Computed values

When NbVFe (space group Imma) (+2.4% biaxial strain in the (010) plane, other dimensions held) is calculated with PET-OMat-S (machine-learned potential), the lowest optical phonon at the zone centre (negative if imaginary) is 99.29 cm⁻¹.
When a Ca monovacancy in CaS3O10 (space group No. 14) is calculated with r2SCAN with HSE06 band edges (remark: further charges may be stable), the unpaired electrons (charge -1) is 1 and the unpaired electrons (charge -2) is 0.00.
We ran DFT-PBEsol on manganese distannide (space group No. 140) (+1.6% [001] uniaxial strain) and found that its volume is 18.9 Å³/atom. Experimentally, unstrained MnSn2 (I4/mcm) has a volume of 20.13 Å³/atom (diffraction).
We ran r2SCAN+rVV10 on the (01-15) surface of CuSiAsS (space group No. 160) (remark: may be polar) and found that its surface energy is 0.95 J/m2.